DFT results

Crystal; Space group; Case; Theory; Result; observed
RhAu8; I4/mmm; +1.5% uniaxial strain along [001]; DFT-r2SCAN; "cell length a 8.575 Å; cell parameter along the c axis 4.197 Å; ρ_calc 18.06 g/cc; average nearest-neighbor distance ⟨d_NN⟩ 2.824 Å; minimum first-shell coordination distance d_min of Rh 2.834 Å; longest center-to-vertex distance in the Rh coordination polyhedron 2.891 Å"; -
orthorhombic NiAu2CuSn2; Immm, #71; +1.5% uniaxial strain along [001]; DFT-r2SCAN; "cell length a 3.922 Å; b-axis lattice constant 4.184 Å; cell parameter along the c axis 12.92 Å; ρ_calc 11.80 g/cc; average nearest-neighbor distance ⟨d_NN⟩ 2.686 Å; minimum first-shell coordination distance d_min of Ni 2.730 Å"; -
cubic SrCaAgBi; F-43m, #216; Se-on-Bi substitution, 1 in 8; DFT-r2SCAN; "cell length a 7.806 Å; mean dopant-site bond length (CN = 8) 3.297 Å; per-atom volume change ΔV/V_0 -1.372 %"; -
In4BiSb3; I4mm; -; DFT-r2SCAN; "cell length a 6.804 Å; cell parameter along the c axis 10.53 Å; ρ_calc 7.041 g/cc; average nearest-neighbor distance ⟨d_NN⟩ 2.995 Å; minimum first-shell coordination distance d_min of Sb 2.983 Å; longest center-to-vertex distance in the Sb coordination polyhedron 2.993 Å"; -
Ta4FeP; P4/mcc; -2.4% biaxial strain in the (001) plane; DFT-r2SCAN; "cell length a 5.930 Å; cell parameter along the c axis 5.186 Å; ρ_calc 14.76 g/cc; average nearest-neighbor distance ⟨d_NN⟩ 2.539 Å; minimum first-shell coordination distance d_min of Ta 2.528 Å; longest center-to-vertex distance in the Ta coordination polyhedron 3.284 Å"; unstrained Ta4FeP (Nb4CoSi type, P4/mcc): a = 6.101, c = 5.006 Å (X-ray diffraction), density 14.45 g/cm³ (X-ray density, X-ray diffraction)
otavite (CdCO3); R-3c, #167; -; DFT-PBEsol; "cell length a 4.941 Å; cell parameter along the c axis 16.193 Å"; a = 4.92, c = 16.298 Å (calcite type (otavite), 299 K, X-ray diffraction)
cubic K2LiCrF6; Fm-3m, #225; Zn-on-Cr substitution, 1 in 4; DFT-r2SCAN; "cell length a 7.946 Å; mean dopant-site bond length (CN = 6) 2.040 Å; per-atom volume change ΔV/V_0 0.752 %"; -
chalcopyrite CuAlSe2; -; Tl-on-Al substitution, 1 in 10; DFT-r2SCAN; "cell length a 5.620 Å; cell parameter along the c axis 11.14 Å; mean dopant-site bond length (CN = 4) 2.667 Å; per-atom volume change ΔV/V_0 1.806 %"; -
WMoSn; I4/mmm; -; DFT-r2SCAN; "cell length a 3.199 Å; cell parameter along the c axis 21.94 Å; ρ_calc 11.79 g/cc; average nearest-neighbor distance ⟨d_NN⟩ 2.737 Å; average distance from Mo to its 13 nearest neighbors 2.935 Å"; -
hexagonal BiSeBr; P6_3mc, #186; -; HSE06+D3; "cell length a 4.134 Å; cell parameter along the c axis 13.11 Å; ρ_calc 6.295 g/cc; average nearest-neighbor distance ⟨d_NN⟩ 2.905 Å"; BiSeBr (Pnma): density 6.94 g/cm³ (298 K, X-ray)
Hf2NbSe3Te3; P3m1; -1% biaxial strain in the (0001) plane; r²SCAN+rVV10; "cell length a 3.718 Å; cell parameter along the c axis 19.75 Å; ρ_calc 7.512 g/cc; average nearest-neighbor distance ⟨d_NN⟩ 2.732 Å; minimum first-shell coordination distance d_min of Se 2.627 Å; longest center-to-vertex distance in the Se coordination polyhedron 2.661 Å"; -
orthorhombic Sr5Au2Ga; Fmmm, #69; Hg-on-Ga substitution, 1 in 4; DFT-r2SCAN; "cell length a 11.87 Å; b-axis lattice constant 11.88 Å; cell parameter along the c axis 15.50 Å; mean dopant-site bond length (CN = 10) 3.627 Å; per-atom volume change ΔV/V_0 0.345 %"; -
trigonal ZrSn2S3Se3; P3m1, #156; -; r²SCAN+D3(BJ); "cell length a 3.744 Å; cell parameter along the c axis 18.20 Å; ρ_calc 4.972 g/cc; average nearest-neighbor distance ⟨d_NN⟩ 2.631 Å"; -
stephanite (Ag5SbS4); -; P-on-Sb substitution, 1 in 4; DFT-HSE06; "cell length a 7.713 Å; b-axis lattice constant 12.42 Å; cell parameter along the c axis 9.080 Å; mean dopant-site bond length (CN = 3) 2.141 Å; per-atom volume change ΔV/V_0 -0.835 %"; -
trigonal Rh3NiGa2; P-3m1, #164; -1% uniaxial strain along [1-100]; DFT-r2SCAN; "cell length a 4.181 Å; cell parameter along the c axis 5.167 Å; ρ_calc 10.68 g/cc; average nearest-neighbor distance ⟨d_NN⟩ 2.545 Å; minimum first-shell coordination distance d_min of Rh 2.530 Å; longest center-to-vertex distance in the Rh coordination polyhedron 3.006 Å"; -
C15 ZrZn2; Fd-3m; -; optB88-vdW; cell length a 7.378 Å; a = 7.41 Å (cubic)
C6H4BBrO2; C2/c; -1.5% biaxial strain in the (001) plane; HSE06+D3; "cell length a 10.51 Å; b-axis lattice constant 9.957 Å; cell parameter along the c axis 7.291 Å; ρ_calc 1.979 g/cc; average nearest-neighbor distance ⟨d_NN⟩ 1.243 Å; minimum first-shell coordination distance d_min of H 1.080 Å"; C6H4BBrO2 (C2/c): a = 10.725, b = 10.068, c = 7.208 Å (120 K, X-ray diffraction, on the paper's own axes)
BaPd2Au; R-3m; -; DFT-r2SCAN; "cell length a 4.667 Å; cell parameter along the c axis 15.71 Å; ρ_calc 9.194 g/cc; average nearest-neighbor distance ⟨d_NN⟩ 2.781 Å"; -
triclinic SbPbF7; P-1, #2; at 1 GPa; r²SCAN+rVV10; "cell length a 4.651 Å; b-axis lattice constant 7.311 Å; cell parameter along the c axis 7.489 Å; ρ_calc 6.462 g/cc; average nearest-neighbor distance ⟨d_NN⟩ 1.979 Å; minimum first-shell coordination distance d_min of Sb 1.882 Å"; -
rhombohedral Cr2Hf2C3; R3m, #160; -1% biaxial strain in the (10-10) plane; DFT-r2SCAN; "cell length a 3.183 Å; cell parameter along the c axis 27.32 Å; ρ_calc 10.43 g/cc; average nearest-neighbor distance ⟨d_NN⟩ 2.084 Å; minimum first-shell coordination distance d_min of C 1.888 Å; longest center-to-vertex distance in the C coordination polyhedron 2.309 Å"; -
Zn2GeSiN4; I-42m; -; DFT-r2SCAN; "cell length a 4.312 Å; cell parameter along the c axis 9.240 Å; ρ_calc 5.558 g/cc; average nearest-neighbor distance ⟨d_NN⟩ 1.840 Å"; -
hexagonal MgPdGa; P-62m, #189; -; DFT-r2SCAN; "cell length a 7.382 Å; cell parameter along the c axis 3.081 Å; ρ_calc 6.866 g/cc; average nearest-neighbor distance ⟨d_NN⟩ 2.682 Å; average distance from Pd to its 11 nearest neighbors 2.783 Å"; -
NaCl-type GdAs; -; -; B3LYP; cell length a 5.965 Å; a = 5.86 Å (NaCl structure)
orthorhombic RbY(TeO3)2; Pnma, #62; -; optB86b-vdW; "cell length a 13.594 Å; b-axis lattice constant 6.113 Å; cell parameter along the c axis 8.443 Å"; a = 13.728, b = 6.041, c = 8.632 Å (298 K, diffraction, on the paper's own axes)